GdCuOS (P4/nmm) was studied in HSE06, where its computed direct gap E_g^dir equals 2.76 eV.
La3Si3Cl2 (C2/m) was studied in HSE06 + SOC, where its undoped Seebeck coefficient at 300 K in the density-of-states scattering model equals -22 μV/K, its undoped Seebeck coefficient at 600 K in the density-of-states scattering model equals -33 μV/K and its undoped Seebeck coefficient at 900 K in the density-of-states scattering model equals -34 μV/K.
Tellurium on the zinc site (TeZn) in Zn2TeS (Cm) (site 2a: 0.23 0 0.75) was studied in r²SCAN with HSE06 band edges, where its (2−/−) CTL above the VBM equals 1.68 eV and its (2−/−) CTL below the CBM equals 0.42 eV.
Within r2SCAN, Ni4SrBaSi2 (P-6m2) is found to have a spectral width of the hyperbolic regime of 0.93 eV and an average interband dielectric loss factor ε″ over the 800–2500 nm band of 9.9.
SnSc4C2S (P-6m2) was studied in r2SCAN, where its daylight transmission at 10 nm thickness equals 36 %, its spectral width of the hyperbolic regime equals 0.42 eV and its average interband dielectric loss factor ε″ over the 800–2500 nm band equals 6.6.
BiSnAg4 (F-43m) was studied in LDA (remark: without LO-TO splitting), where its highest-frequency Γ mode without LO–TO splitting equals 233 cm⁻¹.
Within HSE06 + SOC, electrons in β-ditin pyrophosphate (P-1) is found to have a maximum power factor per unit relaxation time (PF/τ) at 300 K of 4.1 ×10¹⁰ W/(m K² s), a maximum power factor per unit relaxation time (PF/τ) at 600 K of 9.3 ×10¹⁰ W/(m K² s) and a maximum power factor per unit relaxation time (PF/τ) at 900 K of 12 ×10¹⁰ W/(m K² s).
Within r2SCAN, LuLa2S3 (P-3m1) is found to have a computed bandgap energy of 0.0 eV.
Within Boltzmann equation in r²SCAN, TlBa2Cd2V3O12 (I41/acd) (temperature: 300) is found to have an orientation-averaged phonon thermal conductivity at 300 K from r²SCAN Boltzmann transport calculations of 1.33 W/m-K, a smallest principal value of the lattice thermal conductivity tensor at 300 K from the Boltzmann transport equation with r²SCAN of 1.29 W/m-K, a ratio of κ_L in the most conductive direction to that in the least conductive at 300 K (Boltzmann transport, r²SCAN) of 1.05, a mean relative phonon linewidth at 300 K (r2SCAN) of 3.3 % and a Wigner coherence term as a fraction of the total lattice thermal conductivity at 300 K (r2SCAN, Boltzmann transport) of 36.89 %.
Mn2Sc (Fd-3m) was studied in r2SCAN, where its nearest-neighbour spacing d(Mn–Mn) equals 2.64 Å and its distance between the nearest scandium and manganese atoms equals 3.10 Å.
Within r2SCAN, the nitrogen-sodium pair (NO–NaMg) in magnesium monoxide (Fm-3m) (remark: N_O–Na_Mg(+4) may not be converged) is found to have a (3+/4+) CTL above the VBM of -0.84 eV.
Tl4Sb2S5 (Cm) was studied in r²SCAN+rVV10, where its DOS effective mass m_d* of the conduction band equals 0.72 m0, its N_c at 300 K equals 1.5e+19 cm^-3, its energy offset of the second conduction band from the first equals 0.59 eV, its hole effective mass equals 0.80 m0, its m*_DOS,h equals 1.2 m0 and its N_v at 300 K equals 3.4e+19 cm^-3.
Within r²SCAN with HSE06 band edges, Mg on Ga's site in Sr2GaTaO6 (I4/m) is found to have a spectral width of the emission at T = 300 K (e⁻ capture, initial q = 0) of 0.67 eV.
RhZrGe (Pnma) was studied in r2SCAN, where its formation energy per atom equals -1.0 eV per atom.
Within r2SCAN, Mo8Eu4BaCs3O32 (F222) is found to have a mean atomic volume of 16 Å3/atom.
MnNa3Sb2Se6 (C2/m) was studied in HSE06, where its computed bandgap energy equals 0.0 eV.
C8H6Cl3NO (Pc) was studied in r²SCAN+rVV10, where its elastic stiffness constant C11 equals 18.9 GPa, its elastic stiffness constant C12 equals 6.6 GPa, its elastic stiffness constant C13 equals 6.7 GPa, its elastic stiffness constant C22 equals 33.1 GPa, its elastic stiffness constant C23 equals 14.1 GPa and its elastic stiffness constant C33 equals 31.9 GPa.
Within LDA, CrTi4 (I4/m) is found to have a density of electronic states g(E) within roughly 0.2 eV on either side of the Fermi level of 1.432 states/eV per atom.
Within r²SCAN with HSE06 band edges, Mo3Si/GaAs(100) (remark: this method failed a lab check: a barrier's change between two contacts on one III–V crystal; this method failed a lab check: a barrier's change between two nitrides or other such compounds on Si or Ge) is found to have a φ_Bn of 0.622 eV and a φ_Bp of 0.603 eV.
Al(111) on CuInTe2(110) was studied in r²SCAN+rVV10, where its minimum interfacial distance equals 2.47 Å and its interfacial dipole equals -0.349 eV.
Al5Ge (Cmmm) was studied in r2SCAN, where its energy below which phonons contribute half of the electrical resistivity at 77 K equals 11 meV.
Within r²SCAN with HSE06 band edges, a magnesium-for-scandium substitution (MgSc) in MoSc6O12 (R-3) (in the growth environment that most promotes this defect) is found to have an energy of formation for net charge +1 with the electron chemical potential at the VBM of 0.98 eV and an energy of formation for net charge -1 with the electron chemical potential at the VBM of 2.94 eV.
Within r2SCAN, Gd3GaO (Pnma) (temperature: 300) is found to have a relative weight of four-phonon processes in the scattering of heat-conducting phonons at 300 K (r2SCAN Boltzmann transport) of 4.4 % and a Λ_50 at 300 K (phonon BTE, r2SCAN) of 29.5 nm.
dichromium pentoxide (Pmmn) was studied in r²SCAN+U+rVV10, where its electron effective mass along [100] equals 2.2 m0 and its effective electron mass in the c direction equals 8.6 m0.
Ba3As2S8 (P-3m1) (+1.5% biaxial strain in the (0001) plane, other dimensions held) was studied in HSE06, where its computed bandgap energy equals 2.4 eV.
Within r2SCAN, Zn3AuCa4 (Pmm2) is found to have a daylight transmission at 10 nm thickness of 50 %, a spectral width of the hyperbolic regime of 0.00 eV and an average interband dielectric loss factor ε″ over the 800–2500 nm band of 29.
Within r2SCAN, AuAg4Sb (Pm) is found to have an ε″ (interband, 0.5 eV) of 76, an ε″ (interband, 0.75 eV) of 53, an ε″ (interband, 1 eV) of 37, an ε″ (interband, 1.25 eV) of 43, an ε″ (interband, 1.5 eV) of 28 and an ε″ (interband, 2 eV) of 15.
Within MS2, neutral aluminum on the antimony site (AlSb) (next to 2 Al and 2 Ga) in Al3Ga5Sb8 (Cmm2) (simulation box of 32 atoms) is found to have a computed largest energy gap near the Fermi level of 0.392 eV and a computed energy separation between the highest filled and lowest empty states of 0.000 eV.
When AgCrS2 (R3m) is measured, the Curie-Weiss temperature is -55 K. silver chromium disulfide (R3m) was studied in r2SCAN, where its T_ord (mean field) equals 114 K, its Curie–Weiss temperature equals 114 K and its energy span of the magnon dispersion equals 35 meV.
Within r2SCAN, Ti3TaIn2C2 (P3m1) (remark: metallic, and in good metals electrons carry most of the heat) is found to have an electronic thermal conductivity from the Wiedemann–Franz law at 300 K of 31 W/m-K, a B/G ratio of 1.39, a v_l of 6.10 km/s, a transverse elastic wave velocity v_t of 3.69 km/s, an average sound velocity of 4.08 km/s, a Debye temperature T_D of 492 K and a minimal lattice thermal conductivity (k_min) of 1.2 W/m-K.
Ba2Sc2(B2O5)(BO3)2 (C2/c) (at 300 K) was studied in r2SCAN, where its median v_g (heat carriers) equals 1.9 km/s.
The (001) surface of Ta3Se2 (I4/mmm) was studied in r²SCAN+rVV10, where its WF equals 3.8 eV.